BaMn2P2 (I4/mmm): calculated and measured properties

Debye temperature: lab: 348 K (ThCr2Si2-type tetragonal, single crystal, calorimetric, low-temperature heat capacity) | calculated: PBE0 313 K; revPBE 318 K; r²SCAN 324 K; r2SCAN+D3 334 K; GGA-PBEsol 378 K; HSE 310 K; GGA-PBE 330 K; r2SCANh 319 K; MS2 330 K; DFT-LDA 368 K; r2SCAN0 312 K; B3LYP 281 K; rev-vdW-DF2 371 K; optB88-vdW 334 K
Lattice constant c: lab: 13.065 Å (ThCr2Si2-type tetragonal, 300 K, powder XRD); 13.061 Å (diffraction) | calculated: BEEF-vdW 12.97 Å; rVV10 12.95 Å; r²SCAN 13.07 Å; GGA-PBE 12.84 Å; DFT-LDA 12.36 Å; optB86b-vdW 12.74 Å; revPBE 13 Å; HSE06+D3 12.88 Å; GGA-PBEsol 12.61 Å; RPBE 13.06 Å; PBE0 13.19 Å; r2SCANh 13.16 Å; HSE 13.19 Å; MS2 13.02 Å
Heat capacity at 300 K: lab: 122.7 J/(mol K) (heat capacity, ThCr2Si2-type tetragonal, single crystal, 291 K, heat capacity) | calculated: r2SCAN, quasi-harmonic to first order, at constant pressure, with the electrons' part, if any 117.5 J/(K mol BaMn2P2)